Compound & Space group & Case & experiment & Theory & Remark & Result \\
\hline
rhombohedral Sc$_{2}$SnSb & R$\bar{3}$m & - & - & DFT-LDA & - & density of states within about 0.2 eV of the Fermi level 0.402 states/eV per atom; mean Fermi velocity 5.772 10⁵ m/s \\
monoclinic Cu$_{2}$Ag$_{5}$ & C2/m & - & - & HSEsol+SOC & - & density of states within about 0.2 eV of the Fermi level 0.218 states/eV per atom \\
tetragonal Fe$_{6}$InGe & P4/mmm & - & - & GGA-PBEsol & - & density of states within about 0.2 eV of the Fermi level 0.536 states/eV per atom; spin polarisation near the Fermi level -62.29 %; largest spin moment on one atom 2.400 μB \\
hexagonal La$_{3}$O & P6$_{3}$22 & same cell size and shape as Y$_{3}$O & - & HSE & - & density of states within about 0.2 eV of the Fermi level 0.873 states/eV per atom \\
O'3-NaNiO2 & C2/m & - & ordered moment = 1 μB (monoclinic Jahn-Teller distorted layered structure, powder, for Ni, neutron diffraction) & DFT-LDA & - & density of states within about 0.2 eV of the Fermi level 0.354 states/eV per atom; mean Fermi velocity 1.447 10⁵ m/s; spin polarisation near the Fermi level 93.13 %; largest spin moment on one atom 0.687 μB \\
Au5Zn4Al & P4/mmm & (110) surface, 6.7 Å film & - & r²SCAN & doubtful & density of states within about 0.2 eV of the Fermi level 0.278 states/eV per atom \\
rhombohedral Pd$_{2}$CuSn$_{4}$ & R$\bar{3}$m & under an applied pressure of 4 GPa & - & GGA-PBEsol & - & density of states within about 0.2 eV of the Fermi level 0.347 states/eV per atom \\
V5Ru3 & P4/mmm & +2.25% biaxial strain in the (001) plane & - & rVV10 & - & density of states within about 0.2 eV of the Fermi level 1.212 states/eV per atom; energy relative to the unstrained cell 16.67 meV/atom; mean in-plane stress, positive in tension 8.542 GPa \\
AuLiCu2 & P4/mmm & - & - & OFR2 & - & density of states within about 0.2 eV of the Fermi level 0.280 states/eV per atom; mean Fermi velocity 8.168 10⁵ m/s \\
tetragonal WMo$_{2}$Pt & P4$_{2}$/mmc & - & - & LDA (VWN) & - & density of states within about 0.2 eV of the Fermi level 0.933 states/eV per atom \\
tetragonal SrPtSi$_{3}$ & I4mm & under an applied pressure of 5 GPa & - & rev-vdW-DF2 & - & density of states within about 0.2 eV of the Fermi level 0.283 states/eV per atom \\
cubic Fe & Fm$\bar{3}$m & [001]–[110] shear strain: +2.4% & unstrained Fe (fcc, Fm-3m): ordered moment = 0.7 μB (for Fe, metastable fcc phase) & r2SCAN-L & - & density of states within about 0.2 eV of the Fermi level 1.173 states/eV per atom; mean Fermi velocity 4.170 10⁵ m/s; spin polarisation near the Fermi level 19.66 %; largest spin moment on one atom 1.026 μB; energy relative to the unstrained cell 16.39 meV/atom; shear stress 5.519 GPa \\
tetragonal Y$_{5}$Cu$_{4}$Al & P4/mmm & - & - & optB88-vdW & - & density of states within about 0.2 eV of the Fermi level 0.610 states/eV per atom \\
monoclinic La$_{4}$IrRh$_{3}$Au$_{2}$ & Cm & uniaxially strained by +0.75% along [100] & - & HISS+SOC & - & density of states within about 0.2 eV of the Fermi level 0.467 states/eV per atom \\
tetragonal IrCuIn$_{4}$ & P4/mmm & - & - & HSE & - & density of states within about 0.2 eV of the Fermi level 0.411 states/eV per atom \\
Zn4Si & I-42m & on the lattice of Au4Si & - & HSE & - & density of states within about 0.2 eV of the Fermi level 0.333 states/eV per atom \\
orthorhombic Nb$_{3}$MoRu$_{2}$ (100) & Cmmm & thickness t = 8.9 Å & - & GGA-PBEsol & - & density of states within about 0.2 eV of the Fermi level 0.924 states/eV per atom \\
rhombohedral CoNiCu$_{2}$ (11$\bar{2}$0) & R$\bar{3}$m & thickness t = 3.7 Å & - & HISS & doubtful: the cells may be in different spin or electronic states, so their differences needn't come from the stated change & density of states within about 0.2 eV of the Fermi level 0.255 states/eV per atom; spin polarisation near the Fermi level -8.03 %; largest spin moment on one atom 2.252 μB \\
Sn2SiPTe2 & P-4m2 & on the lattice of Ti2SiPTe2 & - & r2SCAN+rVV10 & - & density of states within about 0.2 eV of the Fermi level 0.416 states/eV per atom \\
L10 NiPt & P4/mmm & +4.5% shear strain between [001] and [100] & unstrained Ni0.5Pt0.5 (alloy, Fm-3m): ordered moment = 0.28 μB (for Ni, magnetic diffuse neutron scattering) & HSE & doubtful: the cells may be in different spin or electronic states, so their differences needn't come from the stated change & density of states within about 0.2 eV of the Fermi level 0.388 states/eV per atom; spin polarisation near the Fermi level -43.23 %; largest spin moment on one atom 1.377 μB; energy relative to the unstrained cell -4.389 meV/atom; shear stress 5.333 GPa \\
trigonal W$_{2}$CrSi$_{2}$C$_{5}$ & P3m1 & same cell size and shape as W$_{2}$HfSi$_{2}$C$_{5}$ & - & PBEsol+SOC & - & density of states within about 0.2 eV of the Fermi level 0.416 states/eV per atom; largest spin moment on one atom 1.774 μB; largest orbital moment on one atom, in size 0.031 μB \\
trigonal Sn$_{3}$Se$_{4}$Te$_{2}$ & P3m1 & - & - & DFT-LDA & - & density of states within about 0.2 eV of the Fermi level 0.261 states/eV per atom \\
Pt2Ag3 & R-3m & - & - & PBEsol+SOC & - & density of states within about 0.2 eV of the Fermi level 0.411 states/eV per atom \\
rhombohedral Ag$_{4}$Sn & R$\bar{3}$m & - & - & WC & - & density of states within about 0.2 eV of the Fermi level 0.271 states/eV per atom \\
YPdAuAg & I-4m2 & (100) surface, 6.2 Å film & - & MS1 & - & density of states within about 0.2 eV of the Fermi level 0.716 states/eV per atom \\
tetragonal TiFe$_{2}$CoNi & P4mm & - & - & r²SCAN & - & density of states within about 0.2 eV of the Fermi level 0.843 states/eV per atom; spin polarisation near the Fermi level -65.11 %; largest spin moment on one atom 3.126 μB \\
HfRu2Si2 & I4/mmm & - & - & optB88-vdW & - & density of states within about 0.2 eV of the Fermi level 0.350 states/eV per atom \\
orthorhombic Mg$_{2}$LaRh & Cmcm & - & - & HSE & - & density of states within about 0.2 eV of the Fermi level 0.458 states/eV per atom \\
AuAgIn & P4/nmm & - & - & sX-LDA & - & density of states within about 0.2 eV of the Fermi level 0.303 states/eV per atom \\
tetragonal Zr$_{3}$O$_{4}$ & I4/mmm & - & - & GGA-PBEsol & - & density of states within about 0.2 eV of the Fermi level 0.206 states/eV per atom \\
trigonal ordered SnS$_{1.5}$Te$_{0.5}$ & P3m1 & +3% strain along [1$\bar{1}$00], no Poisson relaxation & - & SCAN & - & density of states within about 0.2 eV of the Fermi level 0.230 states/eV per atom \\
tetragonal NiPt$_{5}$Fe$_{2}$ & I4/mmm & -3.6% biaxial strain parallel to (001) & - & GGA-PBEsol & - & density of states within about 0.2 eV of the Fermi level 1.078 states/eV per atom; spin polarisation near the Fermi level -54.82 %; largest spin moment on one atom 3.107 μB; energy relative to the unstrained cell 44.38 meV/atom; mean in-plane stress, positive in tension -15.56 GPa \\